Computed values

| Formula | Space group | System | Functional | Remark | Result | experiment |
|---|---|---|---|---|---|---|
| TlTaSe2 | P63/mmc | - | r2SCAN | - | volume per atom 23.3 A^3/atom | - |
| Ta4N5 | I4/m | compare: mixture | PBEsol against the same mixture | - | PBEsol decomposition energy ΔE_decomp (compound minus competing-phase mixture) -4 meV/atom | - |
| LaMnGa3 | I-4m2 | - | r2SCAN | - | energy by which FM order is favored over the best competing order 89 meV per magnetic atom | - |
| CrF3 | Im-3 | - | r2SCAN+U | - | rigidity modulus 44.5 GPa; E 103 GPa | - |
| PdPo2Tl2 | Pbam | - | r2SCAN+rVV10 | - | spectral width of the hyperbolic region 0.00 eV; C*ab 4; CIE 1976 lightness (L*) 75; color coordinate a* 3; b* 3; plasma energy (minimum over polarisation directions) 2.05 eV | - |
| Mg3ZnO4 | Pm-3m | -3% biaxial strain in the (001) plane, other dimensions held | PBE0@PBE | - | theoretical bandgap energy 5.27 eV | - |
| fcc strontium | - | - | r2SCAN | - | K0 12 GPa | bulk modulus 11.6 GPa (fcc) |
| dibarium nitride | R-3m | under biaxial strain of +3% in the (0001) plane | PBEsol | - | softest optical mode frequency at q = 0 (negative if unstable) 57.78 cm⁻¹ | - |
| ClNi2Po2 | I4/mmm | - | r2SCAN | the magnetic order is undecided | magnetic moment 0.00 Bohr magnetons per atom | - |
| YHg | Pm-3m | - | PBEsol | - | lattice parameter a 3.666 Å; density ρ 9.758 g/cm^3; nearest-neighbor distance averaged over all atoms 3.175 Å; average distance between Hg and its 8 nearest neighbours 3.175 Å | a = 3.682 Å (CsCl type, 298 K) |
| C3KPtSb | P-3m1 | - | r2SCAN | - | formation energy per atom -0.24 eV per atom | - |
| HgPSe3 | C2/c | two-dimensional (2D) nanosheet, 1-layer-thick film | r2SCAN+D3(BJ) | - | energy of cleavage 0.28 J/m² | - |
| ordered TaAs0.5P0.5 | P-6m2 | - | PET-MAD-S 1.6 (machine-learned potential) | - | softest optical mode frequency at q = 0 (negative if unstable) 142.2 cm⁻¹ | - |
| Na2O11Si4Ti | I4 | - | r2SCAN | - | volume per atom 12.7 A^3/atom | Na2O11Si4Ti (I4/m): volume 12.70 Å³/atom (diffraction) |
| NaCl-type potassium bromide | - | - | PBEsol | - | polycrystalline longitudinal sound velocity 3.067 km s⁻¹; transverse acoustic velocity vT in polycrystalline form 1.704 km s⁻¹; Debye temperature from elastic wave velocities 172.4 K | longitudinal speed of sound 3.08 km/s (298 K), transverse speed of sound 1.695 km/s (isotropic speed), Debye temperature 170 K (NaCl type, from elastic constants) |
| La2NiO5Zn | P2/m | - | r2SCAN+U | - | magnetic moment 0.00 Bohr magnetons per atom | - |
| GdPtSn | P-62m | - | PBE | - | volume per atom 22.4 A^3/atom | - |
| rock-salt CsCl | Fm-3m | - | r2SCAN | - | volume per atom 43.0 A^3/atom | volume 43.24 Å³/atom (diffraction) |
| K2TlTaS4 | Ama2 | - | r2SCAN+rVV10 | - | magnetic moment 0.00 Bohr magnetons per atom | - |
| CRu3Zr | Pm-3m | - | PBE | - | volume per atom 13.7 A^3/atom | - |
| P2S6Zr | P42/m | - | r2SCAN+rVV10 | - | volume per atom 23.7 A^3/atom | - |
| Cu2HfSb4Sr3 | I-42d | - | r2SCAN | - | theoretical bandgap energy 0.47 eV | - |
| tetragonal thallium indium selenide | - | - | PBEsol | - | conduction-band effective mass 0.37 m_e | - |
| Cs2HfHgO4 | P4/mmm | - | r2SCAN | - | magnetic moment 0.00 Bohr magnetons per atom | - |
| cubic gallium monophosphide | - | -2.25% (001) biaxial strain, out-of-plane dimension fixed | r2SCAN | - | harmonic mean of the directional hole effective masses 0.235 m_e; elastic strain energy 14.25 meV/atom; half-trace of the in-plane stress tensor (compression negative) -5.179 GPa | unstrained GaP (zincblende, F-43m): hole mass 0.5 m_e (300 K) |
| ordered ZnS0.5Te0.5 | P-4m2 | - | PBEsol | - | elastic constant C13 50.19 GPa; elastic constant C33 84.32 GPa; elastic constant C44 36.08 GPa; Poisson's ratio (Hill) 0.307; polycrystalline longitudinal sound velocity 4.388 km s⁻¹; transverse acoustic velocity vT in polycrystalline form 2.318 km s⁻¹ | - |
| ordered PtGe0.5Si0.5 | P21/m | - | PET-OMat-S (machine-learned potential) | - | arithmetic mean of the Voigt and Reuss shear moduli 50.46 GPa; modulus of elasticity (Hill average) 136.4 GPa | - |
| Cs2F6FeRb | Fm-3m | - | r2SCAN+U | the magnetic order is undecided | magnetic moment 0.50 Bohr magnetons per atom | - |
| CaFeGe2Mn | Cmme | - | r2SCAN | - | density ρ 5.38 g/cm^3; atomization energy per atom 3.94 eV per atom; density of states at the Fermi level 0.163 per eV per atom | - |
| CsP2RhRu | I-4m2 | - | r2SCAN+rVV10 | - | formation energy per atom -0.84 eV per atom | - |
| Zn3FeInO6 | R3m | - | r2SCAN+U | - | stabilisation energy of the lowest-energy order found (collinear or non-collinear) with respect to the candidate's own magnetic order 17.7 meV per magnetic atom; energy gain of noncollinear order at fixed geometry 20.1 meV per magnetic atom; angle between moments on the nearest non-collinearly aligned neighbours 120 deg; energy lowering from the most stable collinear to a non-collinear spin structure 17.7 meV per magnetic atom; energy lowering from the most stable planar or collinear to a non-coplanar spin structure 0.0 meV per magnetic atom; energy of the FM state above the lowest magnetic order (collinear or noncollinear) 241 meV per magnetic atom | - |
| chalcopyrite silver aluminum ditelluride | - | - | PBE0 | - | theoretical Eg (direct) 2.72 eV; theoretical fundamental gap including spin–orbit effects 2.51 eV; density ρ 5.26 g/cm^3 | band gap 2.27 eV, band gap 2.3 eV |